HSE06 hybrid DFT run on EuDyAgS3 in C2/m, monoclinic (remark: 4f levels left out) finished: calculated E_g^dir = 1.03 eV
r2SCAN meta-GGA run on Ca2YbRuO6 in P2_1/c, monoclinic finished: calculated E_g^dir = 0.72 eV
HSE06 hybrid DFT run on AcBO3 in P2_1/m, monoclinic finished: calculated E_g^dir = 6.40 eV
HSE06 hybrid DFT run on BaRhF5 in C2/c, monoclinic finished: calculated E_g^dir = 2.87 eV, calculated band gap with SOC = 2.83 eV
HSE06 hybrid DFT run on CdGa2SiO6 in C2/c, monoclinic finished: calculated E_g^dir = 4.05 eV, calculated band gap with SOC = 4.01 eV
r2SCAN meta-GGA run on Ga6Cr4Se15 in Cm, monoclinic finished: calculated E_g^dir = 0.29 eV
HSE06 hybrid DFT run on KCd2Zn2P3 in R-3m, rhombohedral finished: calculated E_g^dir = 1.08 eV, calculated band gap with SOC = 1.06 eV
HSE06 hybrid DFT run on Cs2CuPdO4 in Amm2, orthorhombic finished: calculated E_g^dir = 1.60 eV
HSE06 hybrid DFT run on Rb3Mg2NpSe6 in C2/m, monoclinic finished: calculated E_g^dir = 1.43 eV
r2SCAN meta-GGA run on AcMg2VN4 in Pmn2_1, orthorhombic finished: calculated E_g^dir = 2.77 eV, calculated band gap with SOC = 2.67 eV
HSE06 hybrid DFT run on Rb3Li2VF9 in C2/m, monoclinic finished: calculated E_g^dir = 3.35 eV
HSE06 hybrid DFT run on Ga2Te5 (digallium pentatelluride) in C2/m, monoclinic finished: calculated E_g^dir = 1.22 eV, calculated band gap with SOC = 0.79 eV; vs experiment: Ga2Te5 (I4/m): smallest direct gap 1.36 eV (film, optical absorption corrected for scattering)